Computed values

According to G0W0@PBE, B2 TlCl (using the r2SCAN-rVV10 relaxed structure) has a calculated band gap of 3.32 eV. Experiment gives it a band gap of 3.2 eV (single crystal, luminescence excitation spectra).

According to r2SCAN, half-Heusler ScNiBi [F-43m] has an elastic constant (C11) of 188 GPa, an elastic constant (C12) of 54.9 GPa and an elastic constant (C44) of 57.6 GPa.

At the r2SCAN level, HfPt6Cu5 [Cmmm] shows a colour CIELAB (L*) of 78, a colour CIELAB (a*) of 2, a colour CIELAB (b*) of 0.00 and a colour CIELAB (C*) of 2.

At the HSE06 level, a Ga(Ge) center in Ge4Se3S [P-1] (Wyckoff site 2i, x = 0.24, y = 0.87, z = 0.38) (remark: further charges may be stable) shows a transition level above valence band (+1/-1) of 0.48 eV and a transition level below conduction band (+1/-1) of 0.98 eV.

At the r2SCAN+U level, Ra2DyCu2CoO7 [Pmmm] (remark: 4f levels left out) shows an energy above hull of 28 meV/atom, a density of 8.33 g/cm³ and a net moment without 4f moments of 0.00 μB per formula unit.

At the HSE06 level, RaBPO5 [P3221] shows a calculated least direct gap of 7.12 eV, a calculated band gap with spin-orbit coupling of 7.12 eV and a calculated least direct gap with spin-orbit coupling of 7.12 eV.

According to r2SCAN, NiSiTe [Pca21] has a field gradient Vzz (Ni) of -2.35 ×10²¹ V/m², a field gradient's asymmetry (Ni) of 0.75, a quadrupole coupling size (Ni) of 9.21 MHz, a highest NQR line (Ni) of 5.02 MHz, a field gradient Vzz (Si) of 4.11 ×10²¹ V/m² and a field gradient's asymmetry (Si) of 0.24.

At the r2SCAN, intrinsic part, bands filled at 300 K level, Ta5Al3B [P63/mcm] shows a spin Hall conductivity in r2SCAN with the spin along its own flow of 118 ħ/e S/cm and a spin Hall conductivity in r2SCAN of -963 ħ/e S/cm.

At the r2SCAN+rVV10 level, FrYTe2 [R-3m] shows an energy above hull of 0.0 meV/atom, a density of 5.92 g/cm³ and a formation energy with spin-orbit coupling of -1.627 eV/atom.

At the r2SCAN+rVV10 level, La3Si3Cl2 [C2/m] shows a mean Bader basin volume (La) of 22.9 Å³, a mean Bader basin volume (Si) of 25.7 Å³ and a mean Bader basin volume (Cl) of 28.1 Å³.

According to r2SCAN, Zr2Zn2GaAl [P-6m2] (remark: metallic, and in good metals electrons carry most of the heat) has a bulk over shear modulus of 1.38, a longitudinal sound speed of 5.96 km/s, a transverse sound speed of 3.62 km/s, a mean sound speed of 4.00 km/s, a Debye temperature of 460 K and a minimum lattice thermal conductivity of 1.1 W/(m K).

At the r2SCAN level, Pd10Au11Sn3 [P4mm] shows a nearest neighbours (Pd–Sn) of 2.76 Å, a nearest neighbours (Pd–Au) of 2.81 Å, a nearest neighbours (Pd–Pd) of 2.81 Å and a nearest neighbours (Au–Au) of 2.86 Å.

According to r2SCAN, Ti4CN3 [R-3m] has an interband ε2 (3 eV) of 6.3 and an interband ε2 (5 eV) of 8.9.

At the r2SCAN level, CdZnSi2P4 [I-4] shows a hole mass (harmonic mean over directions) of 0.352 m_e.

At the a dielectric-dependent hybrid+SOC level, the strontium germanate/lanthanum aluminate heterojunction, pseudomorphic on SrGeO3(001) shows a hole barrier from the first layer into the second of -0.056 eV, a calculated first layer's gap of 2.571 eV and a calculated second layer's gap of 5.641 eV.

According to r2SCAN, the (101) surface of ZrTa5Nb4 [P4/mmm] (9.7 Å film) has a surface energy of 2.39 J/m².

At the HSE06 level, Cu2HgSnSeS3 [Cm] shows a calculated least direct gap of 0.71 eV, a density of 5.76 g/cm³ and an energy above competing phases of 6 meV/atom.

According to r2SCAN, Y2ZnGa3 [Pmm2] has an absorption of a small sphere in water (400 to 700 nm) of 16 μm²/μm³ and an absorption of a small sphere in water (700 to 1350 nm) of 7.2 μm²/μm³.

At the r2SCAN level, Rh2Ga9 [Pc] shows an elastic constant (C46) of -8.3 GPa.

According to r2SCAN+U, Ba3Ti4O9 [C2] has an electron density of states mass of 4.5 m_e, an effective density of conduction states at 300 K of 2.4e+20 per cm³, a distance to the next conduction band of its spin of 0.15 eV, a hole mass of 4.8 m_e, a hole density of states mass of 4.1 m_e and an effective density of valence states at 300 K of 2.1e+20 per cm³.

According to r2SCAN, KAu(IO3)4 [P1] has a highest phonon frequency of 830 cm-1, a highest longitudinal phonon frequency at gamma of 830 cm-1, a mean phonon frequency of 332 cm-1, a Debye temperature of the mean phonon frequency of 637 K, a widest phonon gap of 130 cm-1 and a zero point energy of 61.7 meV/atom.

According to r2SCAN, CaLa3Mg4 [Pmmm] has a colour CIELAB (L*) of 81, a colour CIELAB (a*) of -1, a colour CIELAB (b*) of 4 and a colour CIELAB (C*) of 4.

At the r2SCAN+rVV10 level, Ra2PI [R-3m] shows a formation energy of -1.57 eV per atom.

According to r2SCAN, V4Mo2Ru3 [P-3m1] has a reflectance (450 nm) of 63 %, a reflectance (550 nm) of 62 %, a reflectance (633 nm) of 65 % and a reflectance (650 nm) of 65 %.

At the r2SCAN+rVV10 level, a Nb5Se4(110) (I4/m)/silver metasilicate (001) (P212121) stack shows a shortest distance across of 1.96 Å and an interface dipole of -0.52 eV.

At the r2SCAN+rVV10 with HSE06 band edges level, a Ba(Rb) center in Rb3Ac2BiS6 [C2/m] (4g (0, 0.33, 0)) (remark: further charges may be stable) shows an emission width at 300 K (hole capture at charge -1) of 0.46 eV.

At the r2SCAN+U+rVV10 level, LiTl3Mn2Cl8 [P-3m1] shows an electron mass (in the ab plane) of 1.5 m_e and an electron mass (along c) of 0.82 m_e.

At the r2SCAN+rVV10 level, Cs3RbAg2Sb2 [Pm] shows a hole mass (at 16° from [10−1]) of 1.9 m_e, a hole mass (at 11° from [101]) of 2.7 m_e and a hole mass (along b) of 4.3 m_e.

According to r2SCAN+U, Rb3CeU2O9 [P3m1] has a distance to the next valence band of its spin of 0.99 eV and a distance to the valence top of the other spin of 0.95 eV.

At the r2SCAN level, the Mo 3d level in Y6MoO12 [R-3] (reference: molybdenum, in space group 229) shows a binding energy from the valence band top of 230.72 eV, a binding energy shift of 2.82 eV, an initial state part of the shift of 1.45 eV and a screening part of the shift of 1.37 eV.

At the r2SCAN level, Sc6IrIn5 [Immm] shows a unscreened plasma energy of free electrons of 2.83 eV, a least unscreened plasma energy over polarisations of 2.64 eV, a lowest plasmon of 12.96 eV, a sunlight absorbed by an opaque piece of 46 %, a daylight through a 10 nm film of 25 % and a width of hyperbolic range of 0.00 eV.

At the HSE06 level, WO3 [P4/nmm] (+4.5% shear strain between [100] and [001]) (remark: doubtful) shows an electron effective mass of 0.28 electron masses. Measurements on unstrained WO3 (P21/c) find an electron mass of 0.9 m_e (298 K, approximate value).